First-principles data

compound	symmetry	system	functional	mean atomic volume [A^3/atom]	observed
Zn₂Pd₂La₃Ge₄	Immm	-	r²SCAN	21.4	-
Mg2SiS4	Fd-3m	-	OFR2	18.4	-
TaPmBr₈	P1̄	-	r²SCAN	36.3	-
Zr₂HfMg₂	I4/mmm	-	r²SCAN	22.7	-
Al₃Ga₂InAs₆	P3m1	-	r²SCAN	23.7	-
SrAu2In2	Pnma	-	r²SCAN	24.8	volume = 24.10 Å³/atom (273 K, diffraction)
C₁₄H₁₆Cl₂N₂O₆	P1̄	(100) biaxial strain, ε = +1.2%	r2SCAN+D4	9.6	unstrained C14H16Cl2N2O6 (P-1): volume = 9.91 Å³/atom (180 K, diffraction)
ZnNi₂Sc	P4/mmm	-	HSE06	13.7	-
CaAuLi	Imm2	at 4.5 GPa	PET-OMat-S (machine-learned potential)	20.2	-
magnesium oxide	P3m1	-	r²SCAN	11.8	MgO (Fm-3m): volume = 9.31 Å³/atom (296 K, diffraction)
Fe₅Si₂B	I4/mcm	-	r²SCAN	10.5	-
Cu₂GeTeS₂	Imm2	-	HSE06	21.2	-